Computed values

| formula | space group | case | experiment | method | remark | result |
|---|---|---|---|---|---|---|
| LaSiO3F | P-62c | - | - | r2SCAN | signs depend on the cell's orientation | Pockels coefficient (r11) -1.89 pm/V |
| orthorhombic Sr₂MgHfS₅ | Cmc2₁ | - | - | r2SCAN | - | field gradient Vzz (Mg) 2.27 ×10²¹ V/m²; field gradient's asymmetry (Mg) 0.72; quadrupole coupling size (Mg) 10.9 MHz; highest NQR line (Mg) 3.02 MHz; field gradient Vzz (Hf) -15.2 ×10²¹ V/m²; field gradient's asymmetry (Hf) 0.64 |
| Zr5PtSb3 | P63/mcm | - | - | r2SCAN | - | resistivity times mean free path along worst axis 41.8 ×10⁻¹⁶ Ω m² |
| tetragonal Ba₄Ga₄SnSe₁₂ | P4̄2₁c | - | - | r2SCAN+rVV10 | - | electron mass (in the ab plane) 1.1 m_e; electron mass (along c) 0.75 m_e |
| (100)-oriented tetragonal ordered Mg₀.₄Hg₀.₂Zn₀.₄Se surface | I4̄m2 | outermost layer Mg₂HgZn₂Se₅, subsurface Mg₂HgZn₂Se₅, from the bulk band edges | - | r2SCAN+rVV10 | - | surface ionization energy 5.78 eV |
| CaTiIr2Ge | I-4m2 | (100) surface, 6.0 Å film | - | r2SCAN | - | computed band gap 0.00 eV |
| hexagonal Ag₆ZnSi | P6̄m2 | - | - | r2SCAN, Reuss's bound at 300 K | - | Reuss bulk modulus at 300 K by r2SCAN 90.6 GPa |
| tetragonal Ti₂RhAl | I4/mmm | - | - | r2SCAN | - | resistivity times mean free path along worst axis 48.3 ×10⁻¹⁶ Ω m² |
| tetragonal YZrGa₆ | P4/mmm | - | - | r2SCAN | - | colour CIELAB (L*) 84; colour CIELAB (a*) 1; colour CIELAB (b*) -3; colour CIELAB (C*) 3 |
| monoclinic La₃Cu₄Ga₂ | C2/m | - | - | r2SCAN | - | states at the Fermi level per eV per atom of its element (La 5d) 1.26; states at the Fermi level per eV per atom of its element (La 4f) 0.11; states at the Fermi level per eV per atom of its element (Cu 3d) 0.12; states at the Fermi level per eV per atom of its element (Ga 4s) 0.035; states at the Fermi level per eV per atom of its element (Ga 4p) 0.66 |
| monoclinic CrNb₂O₆ | C2/m | - | - | r2SCAN + spin-orbit coupling | - | magnetic anisotropy constant 0.24 MJ/m³; magnetic anisotropy energy 0.17 meV per magnetic atom |
| tetragonal tin(110) on a tetragonal Bi₂OS₂(001) substrate | - | - | - | r2SCAN+rVV10 | this method failed a lab check: work of separation | work of separation 0.42 J/m² |
| CuNiIO6 | P42nm | - | - | r2SCAN | - | field gradient Vzz (Cu) 1.07 ×10²¹ V/m²; field gradient's asymmetry (Cu) 0.07; quadrupole coupling size (Cu) 5.69 MHz; highest NQR line (Cu) 2.85 MHz; field gradient Vzz (Ni) 0.62 ×10²¹ V/m²; field gradient's asymmetry (Ni) 0.37 |
| tetragonal NbCo₂Pt | P4/mmm | - | - | r2SCAN | - | bulk modulus 244 GPa |
| monoclinic Y₆SnBi₂Te₃ | C2/m | - | - | r2SCAN+rVV10 | - | reflectance (450 nm) 36 %; reflectance (550 nm) 36 %; reflectance (633 nm) 35 %; reflectance (650 nm) 35 % |
| hexagonal BaNi₃Ge₂ | P6₃/mmc | - | - | r2SCAN | - | plasma frequency 4.47 eV; rms Fermi velocity 4.93 ×10⁵ m/s; resistivity times mean free path 13.7 ×10⁻¹⁶ Ω m²; lowest plasma frequency 1.84 eV; highest plasma frequency 5.31 eV; resistivity times mean free path along best axis 9.87 ×10⁻¹⁶ Ω m² |
| LiLa2NbO6 | P21/c | - | a = 5.616, b = 5.767 Å (293 K, neutron powder diffraction, on the paper's own axes) | r2SCAN | - | lattice constant a 5.615 Å; lattice constant b 5.768 Å; lattice constant c 9.701 Å; density 6.116 g/cm³; mean distance to the nearest neighbour 2.083 Å; β of the conventional cell 125.1 ° |
| Cs3K2UO6 | C2/m | - | - | r2SCAN | - | states at the Fermi level 0.30 per eV per atom |
| tetragonal CsCl₂ | I4/mmm | - | - | HLE16 | - | mean electronic relative permittivity 2.664; long-wavelength refractive index (mean over directions) 1.632; birefringence (extraordinary less ordinary index) 0.659 |
| AgCrTiS4 | Cm | - | - | r2SCAN and PBEsol+U | - | elastic constant (C46) -10.8 GPa |
| trigonal Li₃SmSb₂ | P3̄m1 | Sb vacancy (V_Sb) | - | r2SCAN with HSE06 band edges | further charges may be stable; 4f levels left out | transition level above valence band (+1/0) 0.07 eV; transition level below conduction band (+1/0) 0.00 eV |
| cubic Mn₂CoZn | F4̄3m | - | - | optB88-vdW | not the ground state | largest spin moment on one atom 3.224 μB |
| CaLaIn2 | P4/mmm | - | - | r2SCAN | - | electrons per atom (filled shells, La 5d) 2.3; band centre from the Fermi level (filled shells, La 5d) -1.87 eV; electrons per atom (filled shells, La 4f) 0.1; band centre from the Fermi level (filled shells, La 4f) -0.92 eV; electrons per atom (filled shells, In 5s) 1.4; band centre from the Fermi level (filled shells, In 5s) -5.34 eV |
| orthorhombic NiAlSi | Pnma | - | - | r2SCAN | - | states at the Fermi level per eV per atom of its element (Ni 3d) 0.20; states at the Fermi level per eV per atom of its element (Al 3p) 0.27; states at the Fermi level per eV per atom of its element (Si 3p) 0.30 |
| tetragonal CaAu₂As₂ | I4/mmm | - | - | r2SCAN | - | formation energy -0.43 eV/atom |
| tetragonal MgO | P4₂/mnm | - | MgO (Fm-3m): static permittivity = 9.8 (at 10 GHz) | PBEsol | - | static dielectric constant 5.7 |
| MgHfNi2Bi2 | I-42d | at 600 K | - | r2SCAN | - | lattice thermal conductivity 3.5 W/(m K); isotopically pure lattice thermal conductivity 3.5 W/(m K); lattice thermal conductivity in 100 nm grains 2.5 W/(m K); lattice thermal diffusivity 1.7 mm²/s; isochoric heat capacity 2.06 MJ/(m³ K); heat capacity weighted anharmonic linewidth percent of frequency 2.0 |
| tetragonal Sr₄NTe₂ | I4/mmm | - | - | r2SCAN+rVV10 | - | nearest neighbours (Sr–N) 2.56 Å; nearest neighbours (Sr–Te) 3.33 Å |
| tetragonal LiScCr₂Si₂ | P4mm | - | - | r2SCAN | - | shear modulus 36 GPa; Young's modulus 94 GPa |
| NaCl-type neodymium monosulfide (100) on a trigonal SrZn₂As₂(101̄1) substrate | - | - | - | r2SCAN+rVV10 | this method failed a lab check: work of separation | work of separation 1.01 J/m² |
| monoclinic Ni₃Rh₂Te₈ | C2/m | - | - | r2SCAN | - | volume 22.4 Å³/atom |
| monoclinic PtAg₂Ga₈ | C2/m | - | - | r2SCAN | - | electrons per atom (filled shells, Ga 4p) 2.0; band centre from the Fermi level (filled shells, Ga 4p) -4.18 eV |